With DFT (r2SCAN), we obtain for Y₁₂Co₆Ge (Im-3, no. 204) an E above hull of 42 meV atom⁻¹, a cohesive energy of the solid of 4.46 eV atom⁻¹, an electronic DOS g(EF) of 0.50 per eV per atom, an unenhanced Sommerfeld coefficient γ of 22.6 mJ/(mol K²) and a density ρ of 5.50 g/cc.
Calculations on In₄Sb₂S₉ (P-3c1, no. 165) with DFT (r2SCAN) yield a phonon contribution to the entropy (T = 50 K) of 72 J/(mol K), a phonon contribution to the entropy (T = 100 K) of 195 J/(mol K), a phonon contribution to the entropy (T = 200 K) of 393 J/(mol K), a phonon contribution to the entropy (T = 298 K) of 528 J/(mol K), a phonon contribution to the entropy (T = 600 K) of 780 J/(mol K) and a phonon contribution to the entropy (T = 1000 K) of 969 J/(mol K).
Calculations on ZrMoSi (I4/mmm, no. 139) with PBEsol+DMFT yield a γ of 3.807 mJ/(mol K²).
Calculations on Ba2NiZrS5 (Cmc21) with r²SCAN+rVV10 yield a constant-volume heat capacity at 50 K of 65.7 J/(mol K), a constant-volume heat capacity at 100 K of 134.1 J/(mol K), a constant-volume heat capacity at 200 K of 191.7 J/(mol K), a constant-volume heat capacity at 298 K of 207.9 J/(mol K), a constant-volume heat capacity at 600 K of 220.5 J/(mol K) and a constant-volume heat capacity at 1000 K of 223.2 J/(mol K).
With DFT (r2SCAN), we obtain for Ba₃In₃Al (C2/m, no. 12) an E above hull of 28 meV atom⁻¹, a cohesive energy of the solid of 2.92 eV atom⁻¹, an electronic DOS g(EF) of 0.51 per eV per atom, an unenhanced Sommerfeld coefficient γ of 8.47 mJ/(mol K²) and a density ρ of 5.05 g/cc.
With DFT (r2SCAN), we obtain for Y₂ScPdO (P4/mmm, no. 123) an E above hull of 119 meV atom⁻¹, a cohesive energy of the solid of 5.41 eV atom⁻¹, an electronic DOS g(EF) of 0.57 per eV per atom, an unenhanced Sommerfeld coefficient γ of 6.70 mJ/(mol K²) and a density ρ of 5.96 g/cc.
With PBEsol+DMFT, we obtain for Co₅Al (P-62m, no. 189) a γ of 63.18 mJ/(mol K²).
With PBEsol+DMFT, we obtain for TiNbPd₄ (Cmmm, no. 65) a γ of 6.498 mJ/(mol K²).
With r²SCAN+rVV10, we obtain for Ba₂Al₂Bi₃ (C2/m, no. 12) an E above hull of 89 meV atom⁻¹, a cohesive energy of the solid of 3.39 eV atom⁻¹, an electronic DOS g(EF) of 0.21 per eV per atom, an unenhanced Sommerfeld coefficient γ of 3.50 mJ/(mol K²), a density ρ of 6.49 g/cc and an E_form (SOC) of -0.577 eV atom⁻¹.
With DFT (r2SCAN), we obtain for BaZn₂Si₂ (I4/mmm, no. 139) a constant-volume heat capacity at 50 K of 38.5 J/(mol K), a constant-volume heat capacity at 100 K of 79.0 J/(mol K), a constant-volume heat capacity at 200 K of 108.5 J/(mol K), a constant-volume heat capacity at 298 K of 116.5 J/(mol K), a constant-volume heat capacity at 600 K of 122.5 J/(mol K) and a constant-volume heat capacity at 1000 K of 124.0 J/(mol K).
Calculations on CoPd (Pmma) (-3% biaxial strain in the (001) plane) with PBEsol+DMFT yield a γ of 72.16 mJ/(mol K²).
Calculations on Cu₂CdGeTe₃S (Cm, no. 8) with r²SCAN+rVV10 yield a phonon contribution to the entropy (T = 50 K) of 53.6 J/(mol K), a phonon contribution to the entropy (T = 100 K) of 131.2 J/(mol K), a phonon contribution to the entropy (T = 200 K) of 244.8 J/(mol K), a phonon contribution to the entropy (T = 298 K) of 318.4 J/(mol K), a phonon contribution to the entropy (T = 600 K) of 454.4 J/(mol K) and a phonon contribution to the entropy (T = 1000 K) of 555.2 J/(mol K).
Calculations on NdOCl (P4/nmm, no. 129) with DFT (r2SCAN) yield a phonon contribution to the entropy (T = 50 K) of 7.2 J/(mol K), a phonon contribution to the entropy (T = 100 K) of 25.8 J/(mol K), a phonon contribution to the entropy (T = 200 K) of 58.8 J/(mol K), a phonon contribution to the entropy (T = 298 K) of 83.7 J/(mol K), a phonon contribution to the entropy (T = 600 K) of 132.0 J/(mol K) and a phonon contribution to the entropy (T = 1000 K) of 169.5 J/(mol K). Measurements on it find a standard entropy of 94.558 J/(mol K) (298 K).
With PBEsol+DMFT, we obtain for AuPd3 (Cmmm) a γ of 17.704 mJ/(mol K²).
Calculations on Y₂NiRh₃Ge₄ (P-4m2, no. 115) with DFT (r2SCAN) yield an E above hull of 19 meV atom⁻¹, a cohesive energy of the solid of 5.35 eV atom⁻¹, an electronic DOS g(EF) of 0.45 per eV per atom, an unenhanced Sommerfeld coefficient γ of 10.6 mJ/(mol K²) and a density ρ of 8.12 g/cc.
With DFT (r2SCAN), we obtain for Ba₃Ag₃In₈ (C2/m, no. 12) an E above hull of 79 meV atom⁻¹, a cohesive energy of the solid of 2.82 eV atom⁻¹, an electronic DOS g(EF) of 0.49 per eV per atom, an unenhanced Sommerfeld coefficient γ of 16.0 mJ/(mol K²) and a density ρ of 7.07 g/cc.
Calculations on wurtzite AlN (P63mc) with DFT (r2SCAN) yield an equilibrium volume at 300 K of 10.50 A^3/atom, a mass density at 300 K of 3.24 g/cc, a B_static of 210 GPa, a B(0 K) of 205 GPa, a B(300 K) of 204 GPa and a Cp at 300 K of 30.2 J/(mol K). In the lab, it shows a volume of 10.43 Å³/atom (diffraction), a density of 3.26 g/cm³ (wurtzite, 300 K), a bulk modulus of 200 GPa (polycrystal, ultrasonic) and a heat capacity of 30.4 J/(mol K) (ceramic, 98-99.8% purity).
Calculations on Ag₅Ga₃ (P-4m2, no. 115) with DFT (r2SCAN) yield an E above hull of 51 meV atom⁻¹, a cohesive energy of the solid of 2.82 eV atom⁻¹, an electronic DOS g(EF) of 0.29 per eV per atom, an unenhanced Sommerfeld coefficient γ of 5.44 mJ/(mol K²) and a density ρ of 9.18 g/cc.
With DFT (r2SCAN), we obtain for bcc Nb a phonon contribution to the entropy (T = 50 K) of 4.1 J/(mol K), a phonon contribution to the entropy (T = 100 K) of 13.2 J/(mol K), a phonon contribution to the entropy (T = 200 K) of 27.5 J/(mol K), a phonon contribution to the entropy (T = 298 K) of 36.9 J/(mol K), a phonon contribution to the entropy (T = 600 K) of 53.9 J/(mol K) and a phonon contribution to the entropy (T = 1000 K) of 66.6 J/(mol K). In the lab, it shows a standard entropy of 36.5 J/(mol K) (bcc, 298 K, marked uncertain).
With DFT (r2SCAN), we obtain for Ce₂IrIn₈ (P4/mmm, no. 123) an E above hull of 0.0 meV atom⁻¹, a cohesive energy of the solid of 3.65 eV atom⁻¹, an electronic DOS g(EF) of 0.47 per eV per atom, an unenhanced Sommerfeld coefficient γ of 12.2 mJ/(mol K²), a density ρ of 8.56 g/cc and an E_form (SOC) of -0.539 eV atom⁻¹. Experiment gives it a Sommerfeld coefficient of 1397 mJ/(mol K²) (from the heat capacity, on a single crystal).
Calculations on MgGeO₃ (R32, no. 155) with PET-OMAD-S (machine-learned potential) yield a lowest zone-center optical phonon frequency (negative if imaginary) of 205.5 cm⁻¹, a mean linear expansion coefficient α at 300 K of 8.856 10⁻⁶/K, a Grüneisen coefficient at a temperature of 300 K of 1.558, a Cp at 300 K of 91.00 J/(mol K) and a S(298.15 K) of 71.50 J/(mol K). In the lab, MgGeO3 (R-3) shows a linear thermal expansion coefficient of 7.77 10⁻⁶/K (333 K, X-ray powder diffraction). In the lab, MgGeO3 (phase not stated) shows a standard entropy of 70.5 J/(mol K) (298 K).
With r²SCAN+rVV10, we obtain for Y₄Sb₂PS (P2/m, no. 10) an E above hull of 56 meV atom⁻¹, a cohesive energy of the solid of 5.43 eV atom⁻¹, an electronic DOS g(EF) of 0.24 per eV per atom, an unenhanced Sommerfeld coefficient γ of 4.48 mJ/(mol K²), a density ρ of 5.39 g/cc and an E_form (SOC) of -1.732 eV atom⁻¹.
Calculations on La₄AgC (C2/c, no. 15) with DFT (r2SCAN) yield an E above hull of 80 meV atom⁻¹, a cohesive energy of the solid of 4.49 eV atom⁻¹, an electronic DOS g(EF) of 1.10 per eV per atom, an unenhanced Sommerfeld coefficient γ of 15.54 mJ/(mol K²) and a density ρ of 6.23 g/cc.
Calculations on calcite-type InBO₃ with DFT (r2SCAN) yield an equilibrium volume at 300 K of 10.59 A^3/atom, a mass density at 300 K of 5.44 g/cc, a B_static of 167 GPa, a B(0 K) of 162 GPa, a B(300 K) of 161 GPa and a Cp at 300 K of 80.0 J/(mol K). In the lab, it shows a volume of 10.36 Å³/atom (296 K, diffraction) and a bulk modulus of 158 GPa (synchrotron powder XRD in a diamond anvil cell at room temperature).
Calculations on RuN₂ (Pnnm, no. 58) with PBEsol+DMFT yield a γ of 3.324 mJ/(mol K²).
With DFT (r2SCAN), we obtain for Rh₂Pd₄Pt₅ (C2/m, no. 12) an E above hull of 20 meV atom⁻¹, a cohesive energy of the solid of 5.08 eV atom⁻¹, an electronic DOS g(EF) of 1.13 per eV per atom, an unenhanced Sommerfeld coefficient γ of 29.3 mJ/(mol K²), a density ρ of 16.22 g/cc and an E_form (SOC) of -0.017 eV atom⁻¹.
Calculations on Sr₂Rh₄AgSn₃ (P-4m2, no. 115) with DFT (r2SCAN) yield an E above hull of 30 meV atom⁻¹, a cohesive energy of the solid of 4.35 eV atom⁻¹, an electronic DOS g(EF) of 0.40 per eV per atom, an unenhanced Sommerfeld coefficient γ of 9.4 mJ/(mol K²), a density ρ of 8.01 g/cc and an E_form (SOC) of -0.548 eV atom⁻¹.
Calculations on WFe₂B₄ (Immm, no. 71) with DFT (r2SCAN) yield an E above hull of 56 meV atom⁻¹, a cohesive energy of the solid of 6.26 eV atom⁻¹, an electronic DOS g(EF) of 0.30 per eV per atom, an unenhanced Sommerfeld coefficient γ of 5.04 mJ/(mol K²), a density ρ of 9.61 g/cc and an E_form (SOC) of -0.242 eV atom⁻¹.
Calculations on a-Ni₀.₅₅N₀.₂Al₀.₁₄B₀.₁₁ with DFT (r2SCAN) (remark: a learned potential made the glass) yield an electronic DOS g(EF) of 0.56 per eV per atom and a bare Sommerfeld coefficient of 1.6 ×10⁻⁴ k_B/K per atom.
Calculations on NaHSeO₄ (P2₁/c, no. 14) with DFT (r2SCAN) yield a phonon contribution to the entropy (T = 50 K) of 14.7 J/(mol K), a phonon contribution to the entropy (T = 100 K) of 44.8 J/(mol K), a phonon contribution to the entropy (T = 200 K) of 98.7 J/(mol K), a phonon contribution to the entropy (T = 298 K) of 141.4 J/(mol K), a phonon contribution to the entropy (T = 600 K) of 234.5 J/(mol K) and a phonon contribution to the entropy (T = 1000 K) of 312.9 J/(mol K).
Calculations on TiRh2Pd (P4/mmm) with DFT (r2SCAN) yield an E above hull of 39 meV atom⁻¹, a cohesive energy of the solid of 5.54 eV atom⁻¹, an electronic DOS g(EF) of 0.73 per eV per atom, an unenhanced Sommerfeld coefficient γ of 6.92 mJ/(mol K²) and a density ρ of 10.55 g/cc.
With r²SCAN+rVV10, we obtain for a-CH (atomic ratio C:H = 79:21, 2.171 g/cm3) (remark: a learned potential made the glass) a vibrational entropy at 300 K of 0.591 k_B per atom and a zero-point vibrational energy (ZPVE) of 197 meV atom⁻¹.